Values from experiment

By experiment, one obtains for K2SbF5 (Cmcm, 32 atoms per cell, diffraction) a unit-cell volume of 558 Å³.